{"formula": "Ba2GeS4", "sg": "No. 62", "case": "holes", "xc": "r²SCAN with spin–orbit coupling", "S at carrier concentration 1e+18 cm⁻³ and T = 900 K [μV/K]": 755, "S at carrier concentration 1e+19 cm⁻³ and T = 900 K [μV/K]": 557, "S at carrier concentration 1e+20 cm⁻³ and T = 900 K [μV/K]": 360, "S at carrier concentration 1e+21 cm⁻³ and T = 900 K [μV/K]": 172}
{"formula": "barium hexafluorophosphate", "sg": "No. 115", "xc": "GW (G0W0@r²SCAN)", "calculated band gap Eg [eV]": 13.35}
{"formula": "Nd3TaO7", "sg": "No. 20", "xc": "DFT-r2SCAN", "vibrational free energy at 50 K [meV per atom]": 58, "vibrational free energy at 100 K [meV per atom]": 56, "vibrational free energy at 200 K [meV per atom]": 44, "vibrational free energy at 298 K [meV per atom]": 25, "vibrational free energy at 600 K [meV per atom]": -73, "vibrational free energy at 1000 K [meV per atom]": -259}
{"formula": "Na2Co(AsO4)(CO3)", "sg": "No. 11", "xc": "r²SCAN+U", "nearest-neighbour bond length d(C–O) [Å]": 1.23, "nearest-neighbour bond length d(As–O) [Å]": 1.68, "nearest-neighbour bond length d(Co–O) [Å]": 1.91, "nearest-neighbour bond length d(Na–O) [Å]": 2.26}
{"formula": "Fe2Rh", "sg": "No. 139", "xc": "DFT-r2SCAN", "volume-specific absorption cross-section σ_abs/V of a small sphere in H₂O (400–700 nm) [μm²/μm³]": 12, "volume-specific absorption cross-section σ_abs/V of a small sphere in H₂O (700–1350 nm) [μm²/μm³]": 5.1}
{"formula": "melt-quenched amorphous aluminum hafnium silicon oxide (Al0.47Hf0.35Si0.18O1.765)", "xc": "r²SCAN+rVV10", "remark": "a learned potential made the glass", "Cahill–Pohl κ_min at 300 K [W/m-K]": 1.0, "Cahill-Pohl minimum thermal conductivity at high temperature [W/m-K]": 1.2, "longitudinal acoustic (LA) sound velocity vLA [km s⁻¹]": 5.38, "transverse sound speed cT [km s⁻¹]": 2.92}
{"formula": "YRh2Ga2", "sg": "No. 139", "xc": "DFT-r2SCAN", "bare intraband plasma frequency ħω_p [eV]": 5.08, "smallest principal Drude plasma energy ħω_p [eV]": 4.43, "lowest volume plasmon energy Ep [eV]": 14.37, "plasmonic quality factor −ε1/ε2 at 633 nm": 0.08, "solar-weighted absorptance of an optically thick sample [%]": 41, "visible transmittance T_vis at a film thickness of 10 nm [%]": 27}
{"formula": "L12 FePt3", "xc": "PBEsol+DMFT", "largest paramagnetic-state d-shell local moment at long times [μ_B]": 2.890, "largest instantaneous d-shell magnetic moment [μ_B]": 3.037}
{"formula": "SrB2O4", "sg": "Pbcn", "case": "Cl on O's site, site 8d at 0.09 0.24 0.59", "xc": "r²SCAN with HSE06 band edges", "zero-phonon energy for hole capture at a centre of charge -1 [eV]": 4.17, "structural relaxation energy after a defect of charge -1 captures a hole [eV]": 2.09, "mean phonon energy ħω for hole capture at q = -1 [meV]": 92, "peak emission energy Eem for hole capture at charge -1 (if radiative) [eV]": 2.08, "PL FWHM (300 K, hole capture, initial charge -1) [eV]": 1.06}
{"formula": "BaGeMoO5", "sg": "No. 15", "xc": "r²SCAN+U", "Ge quadrupolar coupling constant CQ (absolute value) [MHz]": 7.08, "highest nuclear quadrupole resonance frequency of germanium [MHz]": 1.18, "electric field gradient Vzz at Mo [×10²¹ V/m²]": 13.1, "EFG asymmetry (Mo)": 1, "Mo quadrupolar coupling constant CQ (absolute value) [MHz]": 6.96, "highest nuclear quadrupole resonance frequency of molybdenum [MHz]": 1.84}
{"formula": "BaMg5P4", "sg": "No. 164", "xc": "DFT-r2SCAN", "remark": "without LO-TO splitting", "top zone-centre optical mode [cm-1]": 358}
{"formula": "C49 hafnium disilicide", "sg": "No. 63", "expt.": "plasma energy 1.5 eV (Drude parameters from optical data collated by Nava et al.)", "xc": "DFT-r2SCAN", "bare intraband plasma frequency ħω_p [eV]": 3.96, "smallest principal Drude plasma energy ħω_p [eV]": 2.70, "lowest volume plasmon energy Ep [eV]": 19.01, "solar-weighted absorptance of an optically thick sample [%]": 46, "visible transmittance T_vis at a film thickness of 10 nm [%]": 18, "spectral width of the indefinite-permittivity range [eV]": 0.00}
{"formula": "molybdenum sesquioxide", "sg": "No. 167", "xc": "DFT-r2SCAN", "D_calc [g/cc]": 7.62, "E_compound − E_competing phases [meV per atom]": 27, "E_coh [eV per atom]": 5.83, "density of states at the Fermi level [per eV per atom]": 0.12}
{"formula": "SrVOSe2", "sg": "No. 12", "xc": "DFT-r2SCAN", "electric field gradient Vzz at Sr [×10²¹ V/m²]": 2.01, "EFG asymmetry (Sr)": 0.39, "Sr quadrupolar coupling constant CQ (absolute value) [MHz]": 14.8, "highest nuclear quadrupole resonance frequency of strontium [MHz]": 2.44, "electric field gradient Vzz at O [×10²¹ V/m²]": -2.03, "EFG asymmetry (O)": 0.12}
{"formula": "Pd(100) [Fm-3m]/ScAlCO(01-12) [R-3m]", "xc": "r²SCAN+rVV10", "minimum distance across the interface d_min [Å]": 2.10, "dipole potential step across the interface [eV]": 1.64}
{"formula": "NaZn4As3", "sg": "R-3m", "xc": "DFT-r2SCAN", "total (electronic + ionic) dielectric constant": 34.0}
{"formula": "C18H11IN2O", "sg": "P-1", "xc": "r²SCAN+rVV10", "electron effective mass [m₀]": 11.00}
{"formula": "Hf2Zr4RuSn2", "sg": "No. 38", "xc": "MACE-MPA-0 (machine-learned potential)", "remark": "doubtful: it relaxed to a cell whose proportions differ from the given one's by over 8%; without LO-TO splitting", "top zone-centre optical mode [cm-1]": 168}
{"formula": "Ca2Ni2GaC", "sg": "Immm", "xc": "DFT-r2SCAN", "atomic volume [Å3/atom]": 17.8}
{"formula": "Li2CaNpF8", "sg": "C2", "xc": "r²SCAN+U", "Np 6d electron count per atom (filled states)": 1.2, "occupied Np 6d band center relative to the valence band maximum [eV]": -4.42, "Np 5f electron count per atom (filled states)": 3.5, "occupied Np 5f band center relative to the valence band maximum [eV]": -0.77, "F 2p electron count per atom (filled states)": 5.6, "occupied F 2p band center relative to the valence band maximum [eV]": -3.33}
{"formula": "C14H18N2S6", "sg": "No. 2", "xc": "r²SCAN+rVV10", "density of states effective mass for electrons [m₀]": 6.3, "effective density of states at the conduction band edge at 300 K [per cm³]": 4e+20, "ΔE to next CB [eV]": 1.59, "hole effective mass mp* [m₀]": 4.0, "valence band DOS mass [m₀]": 5.2, "hole effective density of states (Nv) at 300 K [per cm³]": 3e+20}
{"formula": "La6RhAl2", "sg": "P-62m", "xc": "DFT-r2SCAN", "plasma energy [eV]": 1.87, "rms Fermi velocity ⟨v_F²⟩^(1/2) [×10⁵ m/s]": 1.85, "ρ0λ product [×10⁻¹⁶ Ω m²]": 28.9, "lowest Drude plasma frequency [eV]": 1.36, "Drude plasma energy (maximum over directions) [eV]": 2.60, "electrical resistivity times electron mean free path (ρ·λ) for transport along the best axis [×10⁻¹⁶ Ω m²]": 15.7}
{"formula": "YZrPb", "sg": "No. 129", "xc": "DFT-r2SCAN", "atomic volume [Å3/atom]": 26.9}
{"formula": "C21H21NO", "sg": "No. 1", "xc": "r²SCAN+rVV10", "nearest-neighbour bond length d(C–H) [Å]": 1.08, "nearest-neighbour bond length d(C–O) [Å]": 1.25, "nearest-neighbour spacing d(C–C) [Å]": 1.34, "nearest-neighbour bond length d(C–N) [Å]": 1.34}
{"formula": "Sr3GaTi2O9", "sg": "P-3m1", "xc": "DFT-r2SCAN", "bulk resistivity times mean free path along the axis where the product is largest [×10⁻¹⁶ Ω m²]": 38.5, "current spin polarization [%]": -94}
{"formula": "LaRuAl4Si2", "sg": "No. 123", "xc": "DFT-r2SCAN", "Al 3p electron count per atom (filled states)": 1.9, "occupied Al 3p band centre relative to EF [eV]": -3.99, "Si 3p electron count per atom (filled states)": 2.9, "occupied Si 3p band centre relative to EF [eV]": -3.75}
{"formula": "wurtzite-kesterite Ag2ZnSiS4", "xc": "DFT-r2SCAN", "gravimetric heat capacity (T = 300 K) [J/(g K)]": 0.410}
{"formula": "Zr4RhIr", "sg": "No. 97", "xc": "DFT-r2SCAN", "B0 [GPa]": 131}
{"formula": "Cs3MgH5", "sg": "I4/mcm", "xc": "DFT-r2SCAN", "max. phonon frequency [cm-1]": 1340, "centroid of the phonon DOS [cm-1]": 425, "equivalent Debye temperature for the first phonon frequency moment [K]": 815, "widest phononic band gap [cm-1]": 464, "E_ZPE [meV per atom]": 79.0, "constant-volume specific heat capacity at 298 K [J/(g K)]": 0.369}
{"formula": "La2HfSe5", "sg": "No. 62", "xc": "DFT-r2SCAN", "La root mean square displacement (1D RMSD) at 298 K [Å]": 0.091, "Hf root mean square displacement (1D RMSD) at 298 K [Å]": 0.083, "Se root mean square displacement (1D RMSD) at 298 K [Å]": 0.091}
{"formula": "rock-salt yttrium mononitride", "case": "Hf dopant on an Y site", "xc": "DFT-HSE06", "remark": "further charges may be stable", "(0/+) level relative to the valence band maximum [eV]": 1.10, "(0/+) level's depth below the conduction band minimum [eV]": 0.00}
{"formula": "TaNi8Rh6", "sg": "P-1", "xc": "DFT-r2SCAN", "spontaneous magnetization [T]": 0.54, "spin polarization P at the Fermi energy [%]": -48}